DFT results

## Co<sub>2</sub>Nd<sub>2</sub>BaSi<sub>2</sub> (No. 139)
r2SCAN+rVV10 results
mean atomic volume: 25.0 Å³/atom

## Li<sub>12</sub>MgFe<sub>3</sub>H<sub>4</sub>P<sub>8</sub>O<sub>32</sub> (No. 2)
r2SCAN+U results
mean atomic volume: 9.4 Å³/atom

## AgPd<sub>2</sub>Mg (No. 225)
AM05 results
mean atomic volume: 15.5 Å³/atom

## Nb<sub>3</sub>O<sub>7</sub>Cl (No. 62)
r2SCAN results
mean atomic volume: 14.9 Å³/atom
expt.: volume = 14.79 Å³/atom (293 K, diffraction)

## PtRuZr<sub>2</sub>Sb<sub>2</sub> (No. 122)
r2SCAN results
mean atomic volume: 21.2 Å³/atom

## Sr<sub>2</sub>NiSe<sub>3</sub>O<sub>9</sub> (No. 2)
r2SCAN+U results
mean atomic volume: 15.0 Å³/atom

## Pt<sub>4</sub>La<sub>2</sub>CaGe<sub>3</sub> (No. 115)
r2SCAN results
mean atomic volume: 20.8 Å³/atom

## CsCl-type InRh, +1% isotropic strain within the (110) plane
r2SCAN+rVV10 results
mean atomic volume: 16.5 Å³/atom
expt.: unstrained InRh (Pm-3m): volume = 16.32 Å³/atom (diffraction)

## CuNi<sub>4</sub>Y<sub>2</sub>P<sub>3</sub> (No. 115)
r2SCAN results
mean atomic volume: 14.1 Å³/atom

## C<sub>17</sub>H<sub>15</sub>NO<sub>4</sub> (No. 1), +1% isotropic strain within the (001) plane
PET-MAD-S 1.6+D3(BJ) (machine-learned potential) results
mean atomic volume: 9.4 Å³/atom
expt.: unstrained C17H15NO4 (P1): volume = 10.02 Å³/atom (293 K, diffraction)

## Mn<sub>17</sub>Mg<sub>13</sub>O<sub>48</sub> (No. 2)
r2SCAN+U results
mean atomic volume: 10.2 Å³/atom

## SbAsO<sub>3</sub> (No. 14)
rVV10 results
mean atomic volume: 16.4 Å³/atom
expt.: volume = 16.33 Å³/atom (diffraction)

## AlBSb<sub>2</sub> (No. 115)
PBEsol results
mean atomic volume: 23.2 Å³/atom

## MnNi6Ga (P-6m2)
r2SCAN results
mean atomic volume: 11.2 Å³/atom

## PtZrGe<sub>4</sub> (No. 10)
PET-OMat-S (machine-learned potential) results
mean atomic volume: 18.9 Å³/atom

## SiC (No. 156), uniaxially strained by -2% along [1-100]
Vashishta (force field) results
mean atomic volume: 10.2 Å³/atom
expt.: unstrained SiC (R3m): volume = 10.35 Å³/atom (diffraction)